Calculated properties

Compound; Symmetry; System; Theory; Remark; Result; experiment
Mn3PdAl4; No. 47; -; DFT-r2SCAN; metallic, and in good metals electrons carry most of the heat; "bulk over shear modulus 1.56; longitudinal sound speed 5.96 km/s; transverse sound speed 3.51 km/s; mean sound speed 3.88 km/s; Debye temperature 480 K; minimum lattice thermal conductivity 1.2 W/(m K)"; -
CaNbO2N; No. 26; -; DFT-r2SCAN; -; "gap slope with pressure -44.7 meV/GPa; theoretical gap slope with log volume 6.35 eV; theoretical least direct gap slope with log volume 6.00 eV; hydrostatic bulk modulus 142 GPa"; -
YAu2Sn; No. 225; -; DFT-r2SCAN; -; "elastic constant (C11) 107 GPa; elastic constant (C12) 94.7 GPa; elastic constant (C44) 34.1 GPa"; -
LiMgAlF6; P321; -; DFT-r2SCAN; signs depend on the cell's orientation; "piezoelectric strain coefficient (d11) 0.4 pC/N; piezoelectric strain coefficient (d14) -2.3 pC/N"; -
Ta2V6Pd; No. 71; -; DFT-r2SCAN; -; volume 14.4 Å³/atom; -
Na2Se2O7; No. 2; -; r2SCAN0; -; "theoretical least direct gap 6.74 eV; density 3.46 g/cm³; energy above competing phases -10 meV/atom"; -
C18H26N4O12Zn; No. 2; -; r2SCAN+rVV10; -; "elastic constant (C11) 47.4 GPa; elastic constant (C12) 24.4 GPa; elastic constant (C13) 24.0 GPa; elastic constant (C22) 27.5 GPa; elastic constant (C23) 21.4 GPa; elastic constant (C33) 48.0 GPa"; -
ordered Mg0.25Zn0.75S; No. 215; -; evGW@r2SCAN; -; theoretical band gap 4.19 eV; Mg0.25Zn0.75S (alloy, P63mc): band gap 3.95 eV (film, 300 K, optical transmission)
WZnAl2; I-4m2; -; DFT-r2SCAN; -; "lattice constant a 3.703 Å; lattice constant c 8.457 Å; density 8.684 g/cm³; mean distance to the nearest neighbour 2.618 Å; shortest distance between two atoms 2.618 Å"; -
Ga4GeS4; No. 205; -; DFT-r2SCAN; -; "mean Bader charge (Ga) 1.00 e; mean Bader charge (Ge) -0.29 e; mean Bader charge (S) -0.93 e"; -
WPt2; No. 139; -; DFT-r2SCAN; -; "states at the Fermi level per eV per atom of its element (W 5d) 0.77; states at the Fermi level per eV per atom of its element (Pt 5d) 0.44"; -
Mg6ZnGa; No. 200; -; DFT-HSE06; -; lowest optical phonon at the zone centre (negative if imaginary) 79.53 cm⁻¹; -
CdGeAsP; I212121; O on As's site, in the growth that favours it most; r2SCAN with HSE06 band edges; -; formation energy with Fermi level in mid gap 2.00 eV; -
3R-LaCuO2; -; under uniaxial strain of +1% in the [11-20] direction; DFT-PBEsol; -; lowest optical phonon at the zone centre (negative if imaginary) 112.3 cm⁻¹; -
Sc8N5; No. 166; -; DFT-r2SCAN; -; bulk modulus 123 GPa; -
Ti3RhC; No. 74; -; DFT-r2SCAN; -; "absorption of a small sphere in water (400 to 700 nm) 11 μm²/μm³; absorption of a small sphere in water (700 to 1350 nm) 5.4 μm²/μm³"; -
ordered InP0.75Sb0.25; No. 1; V(P)[0] (site 1 of 3), cell size N_atoms = 32; DFT-r2SCAN; -; "mean outward shift of the defect site's first shell of neighbours -0.132 Å; largest shift of a host atom 0.679 Å"; -
Mn7Fe3; P21; -; DFT-r2SCAN; -; "mean Bader basin volume (Mn) 13.4 Å³; mean Bader basin volume (Fe) 13.6 Å³"; -
CaAgO2; No. 51; -; DFT-r2SCAN; -; "states at the Fermi level per eV per atom of its element (Ag 4d) 0.32; states at the Fermi level per eV per atom of its element (Ca 3d) 0.011; states at the Fermi level per eV per atom of its element (O 2p) 0.24"; -
TiCo2Zn; No. 123; -; DFT-r2SCAN; -; largest spin moment within a sphere 1.21 μB; -
BaLaCuS3; No. 62; -; DFT-r2SCAN; -; "electron density of states mass 0.70 m_e; effective density of conduction states at 300 K 1.5e+19 per cm³; distance to the next conduction band 0.13 eV; hole mass 2.5 m_e; hole density of states mass 2.4 m_e; effective density of valence states at 300 K 9.1e+19 per cm³"; -
FeNiPt2; No. 65; -; DFT-r2SCAN; -; "sizes of spin moments (with spin-orbit coupling, Fe) 3.38 μB; sizes of spin moments (with spin-orbit coupling, Ni) 0.97 μB; sizes of spin moments (with spin-orbit coupling, Pt) 0.42 μB; net spin moment (with spin-orbit coupling) 4.99 μB per formula unit"; -
Rb2AuI; P4/mmm; -; PET-OMat-S (machine-learned potential); -; lowest optical phonon at the zone centre (negative if imaginary) 29.34 cm⁻¹; -
cotunnite HfO2; Pnma; Eu on Hf's site; r2SCAN with HSE06 band edges; -; emission width at 300 K (hole capture at charge -2) 0.50 eV; -